First-principles data

intermetallic Ag₃Pt₅ [Amm2], on the lattice of Ag3Au5 | r2SCAN (remark: without LO-TO splitting) | highest phonon wavenumber at q = 0 (without LO–TO splitting) 155 1/cm
Ba₂P₂TeO₉ [P1̄] | r2SCAN (remark: without LO-TO splitting) | highest phonon wavenumber at q = 0 (without LO–TO splitting) 1164 1/cm
ScZrMoO₆ (scandium zirconium molybdenum oxide) [P4₂nm] | r²SCAN+U (remark: without LO-TO splitting) | highest phonon wavenumber at q = 0 (without LO–TO splitting) 805 1/cm
intermetallic Pt₅Ag₆ [C2/m] | PET-OMAD-S (machine-learned potential) (remark: without LO-TO splitting) | highest phonon wavenumber at q = 0 (without LO–TO splitting) 187 1/cm
VRh3 [Pm-3m] | r2SCAN (remark: without LO-TO splitting) | highest phonon wavenumber at q = 0 (without LO–TO splitting) 231 1/cm
Na₂CdCl₄ (sodium cadmium chloride) [Cmmm], on the lattice of Na2MgCl4 | r2SCAN (remark: without LO-TO splitting) | highest phonon wavenumber at q = 0 (without LO–TO splitting) 228 1/cm
CaAl₂As₂O₇ [R32] | HSE06 (remark: without LO-TO splitting) | highest phonon wavenumber at q = 0 (without LO–TO splitting) 1044 1/cm
intermetallic MnV₄W [F4̄3m] | MACE-MPA-0 (machine-learned potential) (remark: without LO-TO splitting) | highest phonon wavenumber at q = 0 (without LO–TO splitting) 216 1/cm
FrInTe2 [P63/mmc] | LDA (remark: without LO-TO splitting) | highest phonon wavenumber at q = 0 (without LO–TO splitting) 161 1/cm
intermetallic ScCdPt₂In₂ [P4̄m2] | r2SCAN (remark: without LO-TO splitting) | highest phonon wavenumber at q = 0 (without LO–TO splitting) 222 1/cm
trimanganese silicide (Mn₃Si) [P6₃/mmc], on the lattice of Mn3Ge | r2SCAN (remark: doubtful; without LO-TO splitting) | highest phonon wavenumber at q = 0 (without LO–TO splitting) 282 1/cm
BaCa4Te5 [C2/m], -4.5% biaxial strain in the (001) plane | PBEsol (remark: without LO-TO splitting) | highest phonon wavenumber at q = 0 (without LO–TO splitting) 218 1/cm
intermetallic CaLi₂Ga [Fm3̄m] | HSE06 (remark: without LO-TO splitting) | highest phonon wavenumber at q = 0 (without LO–TO splitting) 326 1/cm
sulfur mononitride (NS) [P2₁/c], at 3 GPa | PET-OMat-S+D3(BJ) (machine-learned potential) (remark: without LO-TO splitting) | highest phonon wavenumber at q = 0 (without LO–TO splitting) 965 1/cm
Hf₃Sb (hafnium antimonide) [Pm3̄n] | PET-MAD-S 1.6 (machine-learned potential) (remark: without LO-TO splitting) | highest phonon wavenumber at q = 0 (without LO–TO splitting) 202 1/cm
copper iron tin sulfide (Cu₂FeSnS₄) [I4̄2m] | r2SCAN (remark: without LO-TO splitting) | highest phonon wavenumber at q = 0 (without LO–TO splitting) 335 1/cm [expt.: Cu2FeSnS4 (I-42m): highest zone-centre phonon = 350 cm⁻¹ (nanostructure, 295 K, far-infrared reflectivity)]
InB₄PSb₄ [I4̄] | MACE-MPA-0 (machine-learned potential) (remark: without LO-TO splitting) | highest phonon wavenumber at q = 0 (without LO–TO splitting) 431 1/cm
In₃Al₂As₅ (indium aluminum arsenide) [R3m] | GFN1-xTB (tight binding) (remark: without LO-TO splitting) | highest phonon wavenumber at q = 0 (without LO–TO splitting) 328 1/cm
Zr₃SeS₅ [R3], -0.5% biaxial strain in the (0001) plane | r²SCAN+D3(BJ) (remark: without LO-TO splitting) | highest phonon wavenumber at q = 0 (without LO–TO splitting) 328 1/cm
BaSrCdAs₂ (barium strontium cadmium arsenide) [Cmc2₁] | r²SCAN+D3(BJ)-ATM (remark: without LO-TO splitting) | highest phonon wavenumber at q = 0 (without LO–TO splitting) 178 1/cm
cadmium cyanamide (CdCN₂) [R3̄m], +1% biaxial strain in the (0001) plane, other dimensions held | PBEsol (remark: without LO-TO splitting) | highest phonon wavenumber at q = 0 (without LO–TO splitting) 2002 1/cm
manganese(II) hydrogen sulfate (Mn(HSO₄)₂) [P2₁/c] | r²SCAN+U (remark: without LO-TO splitting) | highest phonon wavenumber at q = 0 (without LO–TO splitting) 3319 1/cm
B2 ScZn | r2SCAN (remark: without LO-TO splitting) | highest phonon wavenumber at q = 0 (without LO–TO splitting) 203 1/cm
Cr₂Ge₂O₇ [C2/m] | r²SCAN+U (remark: has imaginary modes; without LO-TO splitting) | highest phonon wavenumber at q = 0 (without LO–TO splitting) 1111 1/cm
In₃Al₂P₂As₃ [R3m] | LDA (remark: without LO-TO splitting) | highest phonon wavenumber at q = 0 (without LO–TO splitting) 435 1/cm
GePb₂Si₂C₄Sn [P1], +0.5% uniaxial strain along [001] | PET-MAD-S 1.6 (machine-learned potential) (remark: without LO-TO splitting) | highest phonon wavenumber at q = 0 (without LO–TO splitting) 727 1/cm
V₄AuAlC₂ (vanadium gold aluminum carbide) [P6̄m2] | HSE06 (remark: without LO-TO splitting) | highest phonon wavenumber at q = 0 (without LO–TO splitting) 714 1/cm
La2Rh3Ge [R-3m], -4.5% biaxial strain in the (0001) plane | PET-OMat-S (machine-learned potential) (remark: without LO-TO splitting) | highest phonon wavenumber at q = 0 (without LO–TO splitting) 258 1/cm
Ca₂SrBr₆ (calcium strontium bromide) [P6̄2m] | vdW-DF2 (remark: without LO-TO splitting) | highest phonon wavenumber at q = 0 (without LO–TO splitting) 166 1/cm
Ag₂CuAsTe₄ [I4̄] | r2SCAN (remark: without LO-TO splitting) | highest phonon wavenumber at q = 0 (without LO–TO splitting) 195 1/cm
Ba₃LaScS₆ (barium lanthanum scandium sulfide) [R3̄c] | r²SCAN+rVV10 (remark: without LO-TO splitting) | highest phonon wavenumber at q = 0 (without LO–TO splitting) 310 1/cm
SnGe₃Si₆ [I4̄m2], -2% uniaxial strain along [110] | PET-MAD-S 1.6 (machine-learned potential) (remark: without LO-TO splitting) | highest phonon wavenumber at q = 0 (without LO–TO splitting) 478 1/cm